{"compound": "Cs2YAgAt6", "space_group": "Fm-3m", "method": "r²SCAN+rVV10", "ΔE_f [eV per atom]": -1.20}
{"compound": "Tl3Rb5O", "space_group": "Cmcm", "method": "r2SCAN meta-GGA", "Bader volume averaged over Rb sites [Å^3]": 33.5, "Bader volume averaged over Tl sites [Å^3]": 49.9, "Bader volume averaged over O sites [Å^3]": 23.6}
{"compound": "NaSr5Ti4V2N12", "space_group": "P4mm", "system": "double counting: following, bands: r2scan, kelvin: 600", "method": "r²SCAN+DMFT at 600 K", "percentage of magnetic-ion-derived states at the poorer edge of the DMFT gap E_g, reported as 0 if E_g is zero or set by a wide band [%]": 0.00}
{"compound": "hcp Gd", "space_group": "P6_3/mmc", "method": "revPBE+D3", "isotropic shear modulus [GPa]": 24.9, "Young's modulus of a randomly oriented polycrystal [GPa]": 61.0, "orientation-averaged Poisson's ratio": 0.223, "second-order elastic constant C11 [GPa]": 75.3, "second-order elastic constant C12 [GPa]": 24.3, "second-order elastic constant C13 [GPa]": 14.0, "lab value": "shear modulus 22.36 GPa (hcp), Young's modulus 54.8 GPa (hcp, 298 K), Poisson's ratio 0.259 (polycrystal, 295 K), C11 67.8 GPa (single crystal), C12 25.6 GPa (single crystal), C13 20.7 GPa (hexagonal, single crystal, 298 K)"}
{"compound": "Fe2Sr2LiN3", "space_group": "C2/c", "system": "at 600 K", "method": "r2SCAN meta-GGA", "phonon frequency below which 50% of the heat is carried [1/cm]": 68, "phonon frequency below which 90% of the heat is carried [1/cm]": 163}
{"compound": "VOF3", "space_group": "P1", "method": "r²SCAN+rVV10", "NN V–O separation [Å]": 1.56, "NN V–F separation [Å]": 1.73}
{"compound": "Sr4CoFeN4", "space_group": "C2/m", "method": "r2SCAN meta-GGA", "remark": "the magnetic order is undecided", "largest atom-resolved magnetic moment [μB]": 2.09, "μ_0M_s [T]": 0.01, "modulus of the electron spin polarization P(E_F) [%]": 32, "energy gain of the FM state over the most stable alternative spin configuration [meV per magnetic atom]": -91}
{"compound": "Sr4InS5", "space_group": "I4", "method": "r²SCAN+rVV10", "volume per atom [Å³ per atom]": 26.4}
{"compound": "FeZr6Cl14", "space_group": "Cmce", "system": "at 300 K", "method": "r²SCAN+rVV10", "median heat-carrier MFP [nm]": 54, "median speed of heat-carrying phonons [km/s]": 1.9, "median relaxation time of heat-carrying phonons [ps]": 26}
{"compound": "GdB3F12", "space_group": "P6_3/m", "method": "r²SCAN shifted to the HSE06 gap", "n(0)": 1.36, "optical dielectric constant": 1.85, "real part of the complex refractive index at 589 nm": 1.36, "long-wavelength refractive-index anisotropy": 0.001, "birefringence Δn at 589 nm": 0.001, "V-number": 160}
{"compound": "P4/mmm Sr2Nb5O9(001) on P-3m1 Pr2O2S(0001)", "method": "r²SCAN+rVV10", "d_min (film–substrate) [Å]": 2.17, "interfacial dipole shift [eV]": 0.05}
{"compound": "NbRb3Se2Te2", "space_group": "Fmm2", "method": "HISS", "G_VRH [GPa]": 4.95, "VRH-averaged elastic modulus E [GPa]": 13.15, "VRH Poisson's ratio": 0.329, "v_L (polycrystal) [km/s]": 2.230, "isotropic aggregate V_S [km/s]": 1.127, "elastic Debye temperature θ_D [K]": 109.4}
{"compound": "Sn3Pd2Mg8", "space_group": "Cmmm", "method": "r2SCAN meta-GGA", "Bader volume averaged over Mg sites [Å^3]": 8.1, "Bader volume averaged over Pd sites [Å^3]": 47.3, "Bader volume averaged over Sn sites [Å^3]": 43.6}
{"compound": "Rh4NiCo", "space_group": "C2/m", "method": "r2SCAN meta-GGA", "average QTAIM charge of Co [e]": 0.43, "average QTAIM charge of Ni [e]": 0.16, "average QTAIM charge of Rh [e]": -0.15}
{"compound": "CdAl4Sb4S", "space_group": "I-4", "method": "HSE06+D3", "calculated minimum direct band gap [eV]": 1.93, "calculated electronic band gap E_g with SOC included [eV]": 1.72, "mass density [g/cm^3]": 4.58, "energy relative to competing phases [meV/atom]": 89}
{"compound": "amorphous Hf59Nb23Al18 oxide", "method": "r²SCAN+rVV10", "remark": "a learned potential made the glass", "ρ [g/cm^3]": 7.491, "Young modulus [GPa]": 151.326, "average cation CN": 6.118, "bond length averaged over all bonds [Å]": 2.045, "formation energy [eV per atom]": -3.425}
{"compound": "Fe3VNb2", "space_group": "P6_3/mmc", "method": "r2SCAN meta-GGA", "4d-projected electron count per Nb site in the occupied bands": 4.4, "occupied Nb 4d band centre relative to E_F [eV]": -2.11, "3d-projected electron count per V site in the occupied bands": 4.0, "occupied V 3d band centre relative to E_F [eV]": -1.81, "3d-projected electron count per Fe site in the occupied bands": 6.7, "occupied Fe 3d band centre relative to E_F [eV]": -2.67}
{"compound": "PtCaAsN", "space_group": "P4/nmm", "method": "PET-OMat-S (machine-learned potential)", "remark": "without LO-TO splitting", "highest-frequency Γ mode without LO–TO splitting [1/cm]": 773}
{"compound": "FeAlO3", "space_group": "Pna21", "method": "r²SCAN+U", "electron effective mass along [100] [m₀]": 6.4, "electron effective mass along the c axis [m₀]": 34}
{"compound": "HgAgLi2F8", "space_group": "P-1", "method": "r2SCAN meta-GGA", "Hg spin moment magnitude (with SOC) [μB]": 0.31}
{"compound": "Sn3Ba2Sb6", "space_group": "Pnma", "method": "r²SCAN+rVV10", "shear modulus [GPa]": 21.8, "Young modulus [GPa]": 53.8, "Poisson coefficient": 0.23, "mass density [g/cm^3]": 6.11, "hydrostatic bulk modulus [GPa]": 32.3, "universal anisotropy index A^U": 0.40}
{"compound": "Ag2RbFrTe2", "space_group": "P-3m1", "system": "at 4.5 GPa", "method": "HISS", "calculated minimum vertical band gap [eV]": 1.936}
{"compound": "PdMo5Nb6", "space_group": "Immm", "method": "r2SCAN meta-GGA", "absorption cross section per unit volume of a small sphere in water from 400 to 700 nm [μm²/μm³]": 11, "absorption cross section per unit volume of a small sphere in water from 700 to 1350 nm [μm²/μm³]": 2.8}
{"compound": "Bi2Au9La", "space_group": "R-3m", "method": "r2SCAN meta-GGA", "imaginary part of the dielectric constant due to interband transitions at 3 eV": 16, "imaginary part of the dielectric constant due to interband transitions at 5 eV": 6.5}